Measured properties

As measured, C5HF2 (P21/c, Z = 4, 180 K, diffraction) is found to have a unit cell volume of 399 Å³.
As measured, BaAl2Si2 (Pnma, 20 atoms per cell, 10 K, diffraction) is found to have a unit cell volume of 462 Å³.
As measured, CH6O5N6 (P-1, Z = 2, 293 K, diffraction) is found to have a unit cell volume of 328 Å³.
NdCo4B (P6/mmm, 12 atoms per cell, diffraction) was studied experimentally, and its unit cell volume equals 154 Å³.